formula; symmetry; system; experiment; method; volume [Å³/atom]
Ba6 In2 Pt1; No. 14; -; -; r2SCAN meta-GGA; 47.7
TaNb3Se2; P4mm; -; -; r2SCAN+D3(BJ); 18.7
Ca2AlAsO6; P21/c; -; -; HSEsol; 9.8
molybdenum sesquioxide; No. 167; uniaxial [11-20] strain of +1%; -; PET-MAD-S 1.6 (machine-learned potential); 10.5
Co1 Pd1 Si2 Zr1; No. 22; -; -; r2SCAN meta-GGA; 14.5
Rh1 Sc6 Te2; No. 189; -; volume 22.00 Å³/atom (diffraction); r2SCAN meta-GGA; 22.0
rhodochrosite (manganese(II) carbonate); -; uniaxial [0001] strain of +2%; unstrained MnCO3 (R-3c): volume 10.29 Å³/atom (295 K, diffraction); r2SCAN meta-GGA; 10.3
Au2 Cu1 P1; No. 123; -; -; r2SCAN meta-GGA; 15.6